Computed values

TiFe (Pm3̄m, cubic) by DFT (LDA) => near-Fermi-level density of states (DOS, window half-width ≈ 0.2 eV) 0.313 states/eV per atom, average Fermi velocity 4.277 10⁵ m/s, G_VRH 102.8 GPa, Hill-averaged Young's modulus 267.9 GPa, C11 439.2 GPa, C12 120.5 GPa; vs measured: C11 310 GPa (B2 (CsCl type), ultrasonic resonance and velocity), C12 86 GPa (B2 (CsCl type), ultrasonic resonance and velocity)